First-principles data

Compound, Space group, Functional, Result, lab value
double perovskite La2MgGeO6, -, hybrid DFT (HSE06), "calculated smallest direct band-gap energy E_g,dir 6.10 eV", -
Li3BeZn2As3, P3m1, hybrid DFT (HSE06), "calculated smallest direct band-gap energy E_g,dir 2.12 eV", -
YCuTe2, P6_3mc, hybrid DFT (HSE06), "calculated smallest direct band-gap energy E_g,dir 1.91 eV", -
Hg2UO4, R-3m, hybrid DFT (HSE06), "calculated smallest direct band-gap energy E_g,dir 2.99 eV", -
K6Au2SiO4, F-43m, hybrid DFT (HSE06), "calculated smallest direct band-gap energy E_g,dir 2.62 eV", -
TlLaSe2, R-3m, r2SCAN+rVV10, "calculated smallest direct band-gap energy E_g,dir 2.52 eV", -
Cs3LaF6, C2/m, hybrid DFT (HSE06), "calculated smallest direct band-gap energy E_g,dir 7.70 eV", -
chalcopyrite LiGaTe2, -, hybrid DFT (HSE06), "calculated smallest direct band-gap energy E_g,dir 2.57 eV; calculated band gap in the presence of spin-orbit coupling 2.23 eV", "band gap 2.41 eV, band gap 2.31 eV (chalcopyrite)"
Cs2CdO2, Pbcn, hybrid DFT (HSE06), "calculated smallest direct band-gap energy E_g,dir 3.09 eV", -
CdNpO4, Cmmm, DFT (r2SCAN), "calculated smallest direct band-gap energy E_g,dir 1.47 eV", -
Ag2PdBr4, C2/m, hybrid DFT (HSE06), "calculated smallest direct band-gap energy E_g,dir 1.79 eV", -
Rb2Mo8O25, C2/m, r2SCAN+rVV10, "calculated smallest direct band-gap energy E_g,dir 2.11 eV", -
CuTeI, P4122, hybrid DFT (HSE06), "calculated smallest direct band-gap energy E_g,dir 1.63 eV", "CuTeI (I41/amd): optical gap 1.4 eV (single crystal, 298 K, spectral reflectance)"
Sr2MnIF5, C2/m, DFT (r2SCAN), "calculated smallest direct band-gap energy E_g,dir 3.71 eV", -
ScCr(BO3)2, R-3, hybrid DFT (HSE06), "calculated smallest direct band-gap energy E_g,dir 4.79 eV", -
AlCrO3, P2_1/m, r2SCAN+U, "calculated smallest direct band-gap energy E_g,dir 3.03 eV", -